First-principles data

According to r2SCAN, cubic Ni1 Re1 V2 (space group Fm-3m) has a maximum local magnetic moment of 1.05 μ_B, a magnetic polarization J of 0.62 T, an absolute spin polarisation at the Fermi level of 54 % and an energy advantage of parallel spin alignment over the best alternative arrangement of 17 meV per magnetic atom.
At the PBE level, rhombohedral C1 N1 Na1 O1 (space group R3m) shows a hole effective mass (harmonic mean over directions) of 2.631 m_e.
At the VASP (PBE+U) level, a layer of Ga26In10N36 10 nm thick containing barium impurities shows a transition level referenced to the VBM of 1.030 eV, a decimal logarithm of the non-radiative Shockley–Read–Hall lifetime of -5.82 s and a log₁₀ IQE at 10 A/cm² of 1.91 %.
At the r2SCAN level, La2O2(CN2) (space group Fmm2) shows a calculated E_g of 2.73 eV.
According to r2SCAN, tetragonal Li1 Sc1 Si1 (space group P4/nmm) has an average volume per atom of 17.6 Å^3/atom.
At the vdW-DF3-opt2 level, trigonal Cl4 P1 S1 Zr4 (space group P-3m1) shows a net spin moment of 0.00 μB per atom.
According to PBEsol, tetragonal GeO2 (at 1.5 GPa) has a relative volume change of -0.650 %.
According to r²SCAN, of the electrons alone, at long wavelengths, orthorhombic Au4 Cl1 I3 (space group Cmm2) has an index of refraction of 2.490 and a birefringence magnitude of 0.251.
According to r²SCAN+rVV10, cubic Ca3 N1 Pt1(110) surface (space group Pm-3m) has a surface energy σ of 0.89 J/m^2.
At the r2SCAN level, tetragonal Ba1 Cd1 Cl1 Sb1 (space group P4/nmm) shows a net spin moment of 0.00 μB per atom.
According to r2SCAN, tetragonal Ca2 F2 Mn1 Sb2 Zn1 (space group P-4m2) has a ΔH_f of -1.95 eV per atom.
According to r²SCAN+rVV10, tetragonal H5 La2 (space group I41/amd) has a ΔH_f of -0.74 eV per atom.
At the PET-OMAD-S (machine-learned potential) level, rhombohedral In1 Na1 Se2 (space group R-3m) (at 4 GPa) shows an average volume per atom of 21.9 Å^3/atom. Measurements on In1 Na1 Se2 (R-3m) at ambient pressure find a volume of 23.79 Å³/atom (diffraction).
At the mBJ level, trigonal N2 Si1 Zn1 (space group P3m1) shows a hole effective mass (harmonic mean over directions) of 0.864 m_e.
At the PBE level, rhombohedral Be1 Hg1 S2 (space group R3m) shows a hole effective mass (harmonic mean over directions) of 0.373 m_e.
According to DD-RSH-CAM with spin-orbit coupling, Ag2In2GeS6 (space group Cc) has a calculated minimum direct energy gap less the fundamental gap with the dielectric-dependent range-separated hybrid DD-RSH-CAM of 0.00 eV.
According to r²SCAN+U, rhombohedral Cr4 F12 Li3 (space group R-3) has an average volume per atom of 11.8 Å^3/atom.
At the r²SCAN, of the electrons alone, at long wavelengths level, RaHfS3 (space group P63/mmc) shows a birefringence magnitude of 0.386 and an index of refraction of 2.696.
According to the Bethe-Salpeter equation (on r²SCAN's bands), orthorhombic F1 Se1 Y1 (space group Pnma) has an E_b^BSE (lowest singlet exciton) of 0.519 eV, a first bright exciton energy above S_1 of 0.000 meV, a first bright exciton's total oscillator strength of 0.66 per nm³ and an E(S_1) − E(T_1) of 127.1 meV.
According to GLLB-SC, zinc-blende BP (space group F-43m) (+2% uniaxial strain along [111]) has a calculated smallest direct gap of 3.728 eV. Experimentally, BP (F-43m) has a smallest direct gap of 4.25 eV (film, photo- and electroreflectance).
According to r²SCAN+rVV10, Pb2SnTeSe2 (space group P-3m1) has a min. optical phonon freq. of -16 1/cm and a highest Γ-point phonon frequency including LO–TO splitting of 145 1/cm.
According to r2SCAN, trigonal As2 Cu2 Li1 Y1 (space group P-3m1) (no spin) has a density of 6.30 g/cm3, a cohesive energy per atom of 4.02 eV per atom and a D(E_F) of 0.05 per eV per atom.
According to rigid-ion Morse (force field), rhombohedral Co1 O3 Sn1 (space group R32) has a bulk elastic modulus of 153 GPa.
At the HSE06@PBE level, rhombohedral perovskite KNbO3 (at 2 GPa) shows a calculated E_g of 3.92 eV.
At the r2SCAN level, tetragonal Lu2 O4 Sb1 Zr1 (space group P4/mmm) shows a density of 8.24 g/cm3, a cohesive energy per atom of 6.70 eV per atom and a D(E_F) of 0.071 per eV per atom.
According to PET-MAD-S 1.6 (machine-learned potential), cubic NbC (at 3 GPa) has an average volume per atom of 11.2 Å^3/atom. Experiment gives NbC (Fm-3m) at ambient pressure a volume of 11.16 Å³/atom (diffraction).
According to PBE, Cs2LiGaF6 (space group P-3m1) has a net spin moment of 0.00 μB per atom.
According to r2SCAN, demicheleite-(Cl) (BiSCl) has a m_e* of 0.69 m_e.
At the r2SCAN level, CaMg2P2 (space group P-3m1) shows a ΔH_f of -1.15 eV per atom.
According to r2SCAN, LaThTaO6 (space group P321) has an average volume per atom of 14.7 Å^3/atom.
At the PBE level, tetragonal Mn2 N1 (space group P4/nmm) shows a density of 6.92 g/cm3, a formation energy with respect to competing phases of 56 meV/atom, a cohesive energy per atom of 4.58 eV per atom and a D(E_F) of 0.64 per eV per atom. Experimentally, Mn2 N1 (phase not stated) has a density of 6.51 g/cm³ (X-ray).
At the PBEsol level, hexagonal Hf9 Re2 Ta3 (space group P63/mmc) shows a density of 14.88 g/cm3 and a D(E_F) of 0.94 per eV per atom.